Computed values

face-centered cubic Pb was studied in LDA, where its density of states N(E) averaged over approximately E_F ± 0.2 eV equals 0.480 states/eV per atom and its Fermi-surface average of v_F equals 14.59 10⁵ m/s.
Within LDA, Ni3P (P6_322) is found to have a density of states N(E) averaged over approximately E_F ± 0.2 eV of 0.402 states/eV per atom.
Pt2Al3 (P-3m1) (at 20 GPa) was studied in r2SCAN, where its density of states N(E) averaged over approximately E_F ± 0.2 eV equals 0.156 states/eV per atom, its direction-averaged Drude plasma frequency equals 5.801 eV, its intraband plasma frequency ω_p (E ∥ ab) equals 6.347 eV, its bare c-axis plasma frequency ω_p,c equals 4.516 eV, its ρ_0λ averaged over transport directions equals 16.22 10⁻¹⁶ Ω m² and its product of resistivity and electron mean free path in the ab plane equals 13.52 10⁻¹⁶ Ω m².
hcp Sc (P6_3/mmc) (at 6 GPa) was studied in PBE, where its density of states N(E) averaged over approximately E_F ± 0.2 eV equals 1.742 states/eV per atom and its Fermi-surface average of v_F equals 2.727 10⁵ m/s.
Ga2Cu (P-3m1) (on the lattice of Al2Cu) was studied in r2SCAN, where its density of states N(E) averaged over approximately E_F ± 0.2 eV equals 0.263 states/eV per atom and its Fermi-surface average of v_F equals 11.03 10⁵ m/s.
CdTe (P6_3/mmc) was studied in BLYP, where its density of states N(E) averaged over approximately E_F ± 0.2 eV equals 0.221 states/eV per atom, its Fermi-surface average of v_F equals 3.903 10⁵ m/s and its ΔE relative to the WZ phase equals 208.5 meV per atom.
Within LDA, MnFe3 (P4/mmm) is found to have a density of states N(E) averaged over approximately E_F ± 0.2 eV of 1.295 states/eV per atom, a Fermi-surface average of v_F of 2.311 10⁵ m/s, a spin polarization near the Fermi level of 47.75 % and a max. atomic spin moment m_s of 2.083 Bohr magnetons.
Within PBE, ε-HfH2 (I4/mmm) (-0.8% biaxial strain in the (001) plane) is found to have a density of states N(E) averaged over approximately E_F ± 0.2 eV of 0.183 states/eV per atom and a Fermi-surface average of v_F of 4.734 10⁵ m/s.
Within PBEsol, Al (at 5 GPa) is found to have a density of states N(E) averaged over approximately E_F ± 0.2 eV of 0.376 states/eV per atom, a Fermi-surface average of v_F of 14.71 10⁵ m/s, a direction-averaged Drude plasma frequency of 12.40 eV and a ρ_0λ averaged over transport directions of 4.991 10⁻¹⁶ Ω m². In experiments on Al (Fm-3m) at ambient pressure, the plasma energy is 12.3 eV (Drude fit to optical data) and the product of resistivity and mean free path is 7.6 10⁻¹⁶ Ω m² (single crystal, by Fuchs' model, residual resistivity against thickness).
Within PBE, TiIrAl2 (I-4m2) is found to have a density of states N(E) averaged over approximately E_F ± 0.2 eV of 0.473 states/eV per atom and a Fermi-surface average of v_F of 4.337 10⁵ m/s.
B1 ZrN (-2.25% biaxial strain in the (001) plane, other dimensions held) was studied in PBE, where its density of states N(E) averaged over approximately E_F ± 0.2 eV equals 0.321 states/eV per atom, its Fermi-surface average of v_F equals 10.35 10⁵ m/s, its direction-averaged Drude plasma frequency equals 9.041 eV, its intraband plasma frequency ω_p (E ∥ ab) equals 9.119 eV, its bare c-axis plasma frequency ω_p,c equals 8.883 eV and its ρ_0λ averaged over transport directions equals 6.464 10⁻¹⁶ Ω m². In experiments on ZrN (Fm-3m), the plasma energy is 7.35 eV (film, 295 K, Drude-Lorentz fit to published optical spectra), the plasma energy is 8.07 eV (at room temperature, by spectroscopic ellipsometry, on an epitaxial film) and the plasma energy is 8.07 eV (film, 295 K, Drude-Lorentz fit to published optical spectra).
Within r2SCAN+D3(BJ)-ATM, the (10-10) surface of Bi2Se (P-3m1) (7.2 Å film) (remark: doubtful) is found to have a density of states N(E) averaged over approximately E_F ± 0.2 eV of 0.350 states/eV per atom.